DFT results

Task: estimate the MS-B86bl result for rhombohedral Ru2FeAl (space group R-3m).
Answer: electronic density of states near the Fermi level (within about 0.4 eV) 0.595 states/eV per atom and maximum atom-resolved spin moment 2.838 Bohr magnetons

Task: estimate the DFT-PBEsol result for tetragonal BaSrCaFeO6 (space group P4/nmm).
Answer: electronic density of states near the Fermi level (within about 0.4 eV) 0.462 states/eV per atom, spin polarization around the Fermi energy -44.82 %, maximum zone-centre vibrational frequency of the computational cell 729.0 cm^-1, maximum atom-resolved spin moment 2.205 Bohr magnetons and ΔE vs. F-43m order -4.826 meV per atom

Task: estimate the DFT-PBEsol result for hexagonal ZrMn6AlIn3Sn2 (space group P-6m2) (FM state).
Answer: electronic density of states near the Fermi level (within about 0.4 eV) 0.937 states/eV per atom, spin polarization around the Fermi energy 0.41 % and maximum atom-resolved spin moment 2.212 Bohr magnetons

Task: estimate the vdW-DF3-opt1 result for a neutral In-on-Ru antisite in Y6RuIn2 (space group P-62m) (54-atom cell).
Answer: electronic density of states near the Fermi level (within about 0.4 eV) 1.282 states/eV per atom

Task: estimate the DFT-PBEsol result for monoclinic Ga2Al3O8 (space group C2/m).
Answer: electronic density of states near the Fermi level (within about 0.4 eV) 0.384 states/eV per atom

Q: What does rVV10 give for rhombohedral Sc8As3PSe4 (space group R-3m)?
A: The electronic density of states near the Fermi level (within about 0.4 eV) is 0.433 states/eV per atom.

Q: What does DFT-HSE06 give for L12 Fe3Ge?
A: The electronic density of states near the Fermi level (within about 0.4 eV) is 0.365 states/eV per atom, the spin polarization around the Fermi energy is -26.19 % and the maximum atom-resolved spin moment is 2.995 Bohr magnetons.
Measurements on it find an ordered moment of 2.2 μB (for Fe, by magnetisation measurements).

Q: What does r2SCAN+rVV10 give for Ga4Al4N5As3 (space group P3m1)?
A: The electronic density of states near the Fermi level (within about 0.4 eV) is 0.164 states/eV per atom.

Q: What does DFT-HSE06 give for a neutral In vacancy in Ti2WIn (space group P4/mmm) (32-atom cell)?
A: The electronic density of states near the Fermi level (within about 0.4 eV) is 0.494 states/eV per atom.

Q: What does DFT-PBEsol give for orthorhombic Ta4IrC2 (space group Cmcm)?
A: The electronic density of states near the Fermi level (within about 0.4 eV) is 0.486 states/eV per atom.

Q: What does DFT-r2SCAN give for the neutral copper vacancy (16-fold site) in cubic Cu5Sn (space group F-43m) (simulation box of 24 atoms)?
A: The electronic density of states near the Fermi level (within about 0.4 eV) is 0.392 states/eV per atom.

Q: What does DFT (LDA) give for rhombohedral Y2Rh3Ge (space group R-3m)?
A: The electronic density of states near the Fermi level (within about 0.4 eV) is 0.532 states/eV per atom.

Q: What does DFT (LDA) give for orthorhombic In9GaPb2 (space group Pmmm) (remark: doubtful: the k-mesh, or the interpolation on it, may be too coarse)?
A: The electronic density of states near the Fermi level (within about 0.4 eV) is 0.393 states/eV per atom.

Q: What does DFT-PBEsol give for cubic TiW2 (space group Fd-3m)?
A: The electronic density of states near the Fermi level (within about 0.4 eV) is 0.524 states/eV per atom.

Task: estimate the r2SCAN+SOC result for S substituting for Te (site 1 of 2) in Sc8SiAs3Te4 (space group R-3m) (1 in 8).
Answer: electronic density of states near the Fermi level (within about 0.4 eV) 0.390 states/eV per atom

Q: What does DFT-PBEsol give for a nickel atom occupying a cobalt lattice site in tetragonal BaCoGa6 (space group P4/mmm) (1/4 substitution)?
A: The electronic density of states near the Fermi level (within about 0.4 eV) is 0.451 states/eV per atom.

Task: estimate the DFT-PBEsol result for orthorhombic Ti4Si2CdSb5 (space group Amm2) (mid pair).
Answer: electronic density of states near the Fermi level (within about 0.4 eV) 0.577 states/eV per atom and E_int of the pair (< 0 for attraction) 0.249 eV

Task: estimate the DFT-r2SCAN result for a cesium atom occupying a barium lattice site in tetragonal BaRh2Zn2 (space group I4/mmm) (1/5 substitution).
Answer: electronic density of states near the Fermi level (within about 0.4 eV) 0.516 states/eV per atom

Task: estimate the DFT-PBEsol result for a neutral silver-on-gold antisite defect in hexagonal SrAu3Ag2 (space group P6/mmm) (simulation box of 36 atoms).
Answer: electronic density of states near the Fermi level (within about 0.4 eV) 0.385 states/eV per atom

Task: estimate the DFT (LDA) result for cubic WRe4Al (space group F-43m).
Answer: electronic density of states near the Fermi level (within about 0.4 eV) 0.821 states/eV per atom

Q: What does revTPSS give for orthorhombic BeCdSn2Sb2As2 (space group Fmm2)?
A: The electronic density of states near the Fermi level (within about 0.4 eV) is 0.121 states/eV per atom.

Task: estimate the DFT-r2SCAN result for an aluminum atom occupying a cobalt lattice site (site 3 of 4) in tetragonal Fe6Co4PtNi (space group P4mm) (12.5% Al substitution).
Answer: electronic density of states near the Fermi level (within about 0.4 eV) 0.599 states/eV per atom, spin polarization around the Fermi energy -55.61 %, total spin magnetic moment of the cell 50.9 Bohr magnetons and maximum atom-resolved spin moment 3.263 Bohr magnetons

Q: What does TASK give for the neutral silicon vacancy (8-fold site) in trigonal Sr3Si5 (space group P31m) (simulation box of 48 atoms)?
A: The electronic density of states near the Fermi level (within about 0.4 eV) is 0.217 states/eV per atom.

Task: estimate the DFT-PBEsol result for monoclinic TaNb3As4 (space group P2_1/m) (3 GPa).
Answer: electronic density of states near the Fermi level (within about 0.4 eV) 0.506 states/eV per atom